DFT results

PET-OMat-S (machine-learned potential) run on ScCo (Pm-3m) finished: volume = 15.2 Å³ per atom [experiment: volume = 15.55 Å³/atom (diffraction)]
r²SCAN+U+rVV10 run on MgMo₂O₄ (Fd3̄m) finished: volume = 12.0 Å³ per atom